Calculated properties

## Sc3InN4 (I4/mmm), +2% uniaxial strain along [001]
vdW-DF-C09 results
calculated smallest direct gap: 0.662 eV

## ScAgF4 (P2_1/c), (010) slab, film thickness 7.8 Å
r2SCAN meta-GGA results
calculated smallest direct gap: 2.911 eV

## Ga2Al5P7 (R3m)
HSE06 hybrid DFT results
calculated smallest direct gap: 2.917 eV

## hexagonal lithium peroxide (P6_3/mmc)
CAM-B3LYP results
calculated smallest direct gap: 8.046 eV
measured: optical gap = 3.0 eV (powder, 295 K, UV/Vis diffuse reflectance)

## P3AsS6 (P2_1/m)
HSE06+D3(BJ) results
calculated smallest direct gap: 1.224 eV

## BiInSb2S6 (Cm)
rVV10 results
calculated smallest direct gap: 0.865 eV

## gallium niobate (Cmmm)
HSE06 hybrid DFT results
calculated smallest direct gap: 3.202 eV
shear modulus (Hill average): 107.7 GPa
Young's modulus (Hill average): 275.9 GPa
Poisson's ratio (Hill average): 0.281
longitudinal speed of sound in a polycrystal: 7.816 km/s
transverse speed of sound in a polycrystal: 4.313 km/s

## ZrAuIn (F-43m)
TASK results
calculated smallest direct gap: 1.028 eV

## Al2Se3S2 (Cm), -1% uniaxial strain along [010]
r2SCAN+D3(BJ) results
calculated smallest direct gap: 2.315 eV

## InB2N3 (P63/m), at 2 GPa
B1WC results
calculated smallest direct gap: 2.890 eV

## Mg5SSe4 (R3m)
HSE06 hybrid DFT results
calculated smallest direct gap: 3.643 eV
hole mass (harmonic mean over directions): 0.661 m_e

## Ge4SnTe5 (Immm)
r2SCAN0+SOC results
calculated smallest direct gap: 0.565 eV